Co5AlO8 (space group R-3m) by r2SCAN+U => Neel temperature 41 K, mean field temperature 65 K, Curie Weiss temperature -65 K, magnon bandwidth 16 meV, fastest magnon speed 5.5 km/s; vs experiment: Co2.5Al0.5O4 (alloy, spinel, Fd-3m): Néel temperature = 38 K, Curie-Weiss temperature = -40 K
PtV2N (space group P6_3/mmc, no. 194) by r²SCAN (remark: The state that began with all its spins parallel has lost its moments, and lies 1.5 meV per spin above this order in r2SCAN, which is far less than parallel spins do in the model. So its spins don't follow the model, and none of these values can be relied on) => Neel temperature 84 K, magnon bandwidth 154 meV
SnNbP2O8 (space group C2/m, no. 12) by r²SCAN => Neel temperature 15 K, mean field temperature 43 K, Curie Weiss temperature -43 K, magnon bandwidth 23 meV, fastest magnon speed 16 km/s
RuAgCsCl6 (space group C2, no. 5) by r2SCAN+rVV10 => Neel temperature 14 K, mean field temperature 27 K, Curie Weiss temperature -29 K, magnon bandwidth 7.4 meV, fastest magnon speed 6.0 km/s, slowest magnon speed 0.97 km/s
CrY6Si2S14 (space group P1, no. 1) by r²SCAN => Neel temperature 5.9 K, mean field temperature 15 K, Curie Weiss temperature -13 K, magnon bandwidth 2.0 meV, fastest magnon speed 1.5 km/s, slowest magnon speed 0.44 km/s
IrBiY2O8 (space group Cmmm, no. 65) by r²SCAN => Neel temperature 42 K, mean field temperature 63 K, Curie Weiss temperature -76 K, magnon bandwidth 18 meV, fastest magnon speed 8.9 km/s, slowest magnon speed 6.4 km/s
NiLiO2 (space group C2/m, no. 12) by r2SCAN+U => Neel temperature 39 K, mean field temperature 51 K, Curie Weiss temperature -0.40 K, magnon bandwidth 41 meV, fastest magnon speed 7.7 km/s, slowest magnon speed 4.5 km/s; vs experiment: NiLiO2 (R-3m): Curie-Weiss temperature = 29 K (with a little nickel in lithium's place, from the magnetic susceptibility, on a powder)
tavorite LiNiSO4F by r2SCAN+U => Neel temperature 12 K, mean field temperature 30 K, Curie Weiss temperature -26 K, magnon bandwidth 8.6 meV, fastest magnon speed 3.4 km/s, slowest magnon speed 0.37 km/s